{"formula": "LaFe", "sg": "Cmcm", "xc": "PBEsol+DMFT", "Sommerfeld coefficient γ [mJ/(mol K²)]": 25.62}
{"formula": "HfFeIrGa", "sg": "F4̄3m", "xc": "r²SCAN", "vibrational entropy at 50 K [J/(mol K)]": 9.6, "vibrational entropy at 100 K [J/(mol K)]": 39.6, "vibrational entropy at 200 K [J/(mol K)]": 93.2, "vibrational entropy at 298 K [J/(mol K)]": 130.0, "vibrational entropy at 600 K [J/(mol K)]": 197.6, "vibrational entropy at 1000 K [J/(mol K)]": 248.0}
{"formula": "In₂CrTeO₈", "sg": "Cmmm", "xc": "r²SCAN", "vibrational entropy at 50 K [J/(mol K)]": 11, "vibrational entropy at 100 K [J/(mol K)]": 48, "vibrational entropy at 200 K [J/(mol K)]": 136, "vibrational entropy at 298 K [J/(mol K)]": 215, "vibrational entropy at 600 K [J/(mol K)]": 391, "vibrational entropy at 1000 K [J/(mol K)]": 536}
{"formula": "NbNi₇", "sg": "Fm3̄m", "xc": "PBEsol+DMFT", "Sommerfeld coefficient γ [mJ/(mol K²)]": 42.672}
{"formula": "NbNiPd", "sg": "Cmcm", "xc": "r²SCAN", "energy above the convex hull [meV atom⁻¹]": 15, "atomisation energy per atom [eV/atom]": 5.40, "D(EF) [per eV per atom]": 0.55, "bare Sommerfeld coefficient [mJ/(mol K²)]": 3.90, "crystallographic density Dx [g/cm3]": 10.09}
{"formula": "CaMn₂NAs", "sg": "Cmcm", "xc": "PBEsol+DMFT", "remark": "not the ground state", "Sommerfeld coefficient γ [mJ/(mol K²)]": 52.55}
{"formula": "Te", "sg": "P3₁21", "case": "under 1.5 GPa pressure", "xc": "r²SCAN", "lowest optical phonon frequency at Γ (imaginary shown as negative) [cm⁻¹]": 88.45, "αV/3 (300 K) [10⁻⁶/K]": 15.91, "basal-plane linear expansion coefficient α⊥ at 300 K [10⁻⁶/K]": 23.62, "Gruneisen gamma at 300 K": 1.033, "constant-pressure heat capacity (Cp) at 300 K [J/(mol K)]": 24.86, "S(298.15 K) [J/(mol K)]": 48.59, "expt.": "Te (P3121) at ambient pressure: heat capacity = 25.1 J/(mol K) (293 K), standard entropy = 49.5 J/(mol K) (298 K, literature data); Te (P3221) at ambient pressure: linear thermal expansion coefficient = 29.6 10⁻⁶/K (in the basal plane, 293 K, selected value from a critical compilation); Te (hexagonal, P3121) at ambient pressure: linear thermal expansion coefficient = 16.8 10⁻⁶/K; Te (trigonal, P3121) at ambient pressure: Grüneisen parameter = 0.83 (298 K)"}
{"formula": "CaPt₅P₂", "sg": "Immm", "xc": "r²SCAN", "energy above the convex hull [meV atom⁻¹]": 94, "atomisation energy per atom [eV/atom]": 5.36, "D(EF) [per eV per atom]": 0.55, "bare Sommerfeld coefficient [mJ/(mol K²)]": 10.40, "crystallographic density Dx [g/cm3]": 13.49, "formation energy with SOC [eV/atom]": -0.673}
{"formula": "La2Pt4CuSn3", "sg": "P-4m2", "xc": "r²SCAN", "energy above the convex hull [meV atom⁻¹]": 54, "atomisation energy per atom [eV/atom]": 5.30, "D(EF) [per eV per atom]": 0.47, "bare Sommerfeld coefficient [mJ/(mol K²)]": 11.1, "crystallographic density Dx [g/cm3]": 11.27, "formation energy with SOC [eV/atom]": -0.850}
{"formula": "EuZnGe", "sg": "P6₃/mmc", "xc": "r²SCAN", "energy above the convex hull [meV atom⁻¹]": 0.0, "atomisation energy per atom [eV/atom]": 3.18, "D(EF) [per eV per atom]": 0.52, "bare Sommerfeld coefficient [mJ/(mol K²)]": 3.69, "crystallographic density Dx [g/cm3]": 7.06}
{"formula": "CrSnO(BO3)", "sg": "Pnma", "xc": "r2SCAN+U", "Cv (T = 50 K) [J/(mol K)]": 16.1, "Cv (T = 100 K) [J/(mol K)]": 44.1, "Cv (T = 200 K) [J/(mol K)]": 88.9, "Cv (T = 298 K) [J/(mol K)]": 116.2, "Cv (T = 600 K) [J/(mol K)]": 151.9, "Cv (T = 1000 K) [J/(mol K)]": 165.2}
{"formula": "Th₃Ge₂", "sg": "P4/mbm", "xc": "r²SCAN", "Cv (T = 50 K) [J/(mol K)]": 60.5, "Cv (T = 100 K) [J/(mol K)]": 100.0, "Cv (T = 200 K) [J/(mol K)]": 117.5, "Cv (T = 298 K) [J/(mol K)]": 121.5, "Cv (T = 600 K) [J/(mol K)]": 124.0, "Cv (T = 1000 K) [J/(mol K)]": 124.5}
{"formula": "La₃Ru₄Ge₄", "sg": "I4̄3m", "xc": "r²SCAN", "energy above the convex hull [meV atom⁻¹]": 47, "atomisation energy per atom [eV/atom]": 5.47, "D(EF) [per eV per atom]": 0.84, "bare Sommerfeld coefficient [mJ/(mol K²)]": 21.7, "crystallographic density Dx [g/cm3]": 8.20}
{"formula": "LaYIn", "sg": "I4mm", "xc": "r²SCAN", "energy above the convex hull [meV atom⁻¹]": 86, "atomisation energy per atom [eV/atom]": 3.90, "D(EF) [per eV per atom]": 0.58, "bare Sommerfeld coefficient [mJ/(mol K²)]": 4.11, "crystallographic density Dx [g/cm3]": 5.98}
{"formula": "Fe2P", "sg": "P-62m", "xc": "r²SCAN", "vibrational entropy at 50 K [J/(mol K)]": 3.0, "vibrational entropy at 100 K [J/(mol K)]": 16.2, "vibrational entropy at 200 K [J/(mol K)]": 47.1, "vibrational entropy at 298 K [J/(mol K)]": 71.4, "vibrational entropy at 600 K [J/(mol K)]": 120.0, "vibrational entropy at 1000 K [J/(mol K)]": 157.5, "expt.": "standard entropy = 72.4 J/(mol K) (298 K)"}
{"formula": "Li₂ZnSn₂", "sg": "I4₁/amd", "xc": "r²SCAN", "energy above the convex hull [meV atom⁻¹]": 0.0, "atomisation energy per atom [eV/atom]": 2.55, "D(EF) [per eV per atom]": 0.08, "bare Sommerfeld coefficient [mJ/(mol K²)]": 1.00, "crystallographic density Dx [g/cm3]": 5.18, "formation energy with SOC [eV/atom]": -0.324}
{"formula": "YMn₂C₂", "sg": "I4/mmm", "xc": "PBEsol+DMFT", "Sommerfeld coefficient γ [mJ/(mol K²)]": 17.945}
{"formula": "LaFeIrSi2", "sg": "I-4m2", "case": "(100) surface, 8.1 Å film", "xc": "PBEsol+DMFT", "Sommerfeld coefficient γ [mJ/(mol K²)]": 46.300}
{"formula": "Mg5Rh4Ga2", "sg": "P-1", "xc": "r²SCAN", "energy above the convex hull [meV atom⁻¹]": 38, "atomisation energy per atom [eV/atom]": 3.82, "D(EF) [per eV per atom]": 0.25, "bare Sommerfeld coefficient [mJ/(mol K²)]": 6.4, "crystallographic density Dx [g/cm3]": 6.31}
{"formula": "W₂FePt", "sg": "I4/mmm", "xc": "r²SCAN", "energy above the convex hull [meV atom⁻¹]": 169, "atomisation energy per atom [eV/atom]": 6.57, "D(EF) [per eV per atom]": 0.44, "bare Sommerfeld coefficient [mJ/(mol K²)]": 4.16, "crystallographic density Dx [g/cm3]": 17.61, "formation energy with SOC [eV/atom]": 0.011}
{"formula": "Ca₅Al", "sg": "Cmmm", "xc": "r²SCAN", "energy above the convex hull [meV atom⁻¹]": 81, "atomisation energy per atom [eV/atom]": 2.37, "D(EF) [per eV per atom]": 0.75, "bare Sommerfeld coefficient [mJ/(mol K²)]": 10.62, "crystallographic density Dx [g/cm3]": 1.79}
{"formula": "Cu-doped NiIn (Cu on 2/12 Ni sites)", "xc": "r²SCAN", "volumetric change from elements to compound [%]": -6.85, "formation energy [eV/atom]": -0.201, "signed distance to the convex hull of competing phases (negative if stable) [eV/atom]": 0.0027}
{"formula": "Cr2MnFeAl2", "sg": "P4mm", "xc": "r²SCAN", "energy above the convex hull [meV atom⁻¹]": 133, "atomisation energy per atom [eV/atom]": 3.75, "D(EF) [per eV per atom]": 0.44, "bare Sommerfeld coefficient [mJ/(mol K²)]": 6.18, "crystallographic density Dx [g/cm3]": 5.44}
{"formula": "Ti₂NbAl", "sg": "Cmcm", "xc": "r²SCAN", "energy above the convex hull [meV atom⁻¹]": 0.0, "atomisation energy per atom [eV/atom]": 5.15, "D(EF) [per eV per atom]": 0.70, "bare Sommerfeld coefficient [mJ/(mol K²)]": 6.64, "crystallographic density Dx [g/cm3]": 5.34}
{"formula": "Cu3Au-type TiIr₃", "xc": "r²SCAN", "Cv (T = 50 K) [J/(mol K)]": 25.6, "Cv (T = 100 K) [J/(mol K)]": 64.0, "Cv (T = 200 K) [J/(mol K)]": 88.4, "Cv (T = 298 K) [J/(mol K)]": 94.4, "Cv (T = 600 K) [J/(mol K)]": 98.4, "Cv (T = 1000 K) [J/(mol K)]": 99.2}
{"formula": "CoNiV₂Sb₄", "sg": "P3̄m1", "case": "(0001) in-plane biaxial strain of -1.5%", "xc": "PBEsol+DMFT", "Sommerfeld coefficient γ [mJ/(mol K²)]": 22.856}
{"formula": "GeV4Se4S4", "sg": "F-43m", "xc": "r²SCAN", "vibrational entropy at 50 K [J/(mol K)]": 27, "vibrational entropy at 100 K [J/(mol K)]": 105, "vibrational entropy at 200 K [J/(mol K)]": 257, "vibrational entropy at 298 K [J/(mol K)]": 368, "vibrational entropy at 600 K [J/(mol K)]": 582, "vibrational entropy at 1000 K [J/(mol K)]": 746}
{"formula": "Sc₅Ru", "sg": "C2/m", "xc": "r²SCAN", "energy above the convex hull [meV atom⁻¹]": 33, "atomisation energy per atom [eV/atom]": 4.63, "D(EF) [per eV per atom]": 0.77, "bare Sommerfeld coefficient [mJ/(mol K²)]": 10.92, "crystallographic density Dx [g/cm3]": 4.06}
{"formula": "VO₂(R) (VO2)", "xc": "r2SCAN+U", "Cv (T = 50 K) [J/(mol K)]": 4.5, "Cv (T = 100 K) [J/(mol K)]": 18.3, "Cv (T = 200 K) [J/(mol K)]": 42.6, "Cv (T = 298 K) [J/(mol K)]": 55.8, "Cv (T = 600 K) [J/(mol K)]": 69.0, "Cv (T = 1000 K) [J/(mol K)]": 72.6, "expt.": "V2O4 (P21/c): heat capacity = 117.1 J/(mol K) (298 K)"}
{"formula": "Zn₃GaAl₃", "sg": "P6₃/m", "xc": "r²SCAN", "energy above the convex hull [meV atom⁻¹]": 100, "atomisation energy per atom [eV/atom]": 2.48, "D(EF) [per eV per atom]": 0.33, "bare Sommerfeld coefficient [mJ/(mol K²)]": 5.39, "crystallographic density Dx [g/cm3]": 5.26}
{"formula": "La₂Rh₄PtSb₃", "sg": "P4̄m2", "xc": "r²SCAN", "energy above the convex hull [meV atom⁻¹]": 51, "atomisation energy per atom [eV/atom]": 5.15, "D(EF) [per eV per atom]": 0.54, "bare Sommerfeld coefficient [mJ/(mol K²)]": 12.7, "crystallographic density Dx [g/cm3]": 9.92, "formation energy with SOC [eV/atom]": -0.848}
{"formula": "Hf₂ZnGe₄", "sg": "Cmcm", "xc": "r²SCAN", "energy above the convex hull [meV atom⁻¹]": 4, "atomisation energy per atom [eV/atom]": 4.65, "D(EF) [per eV per atom]": 0.20, "bare Sommerfeld coefficient [mJ/(mol K²)]": 3.36, "crystallographic density Dx [g/cm3]": 9.79, "formation energy with SOC [eV/atom]": -0.405}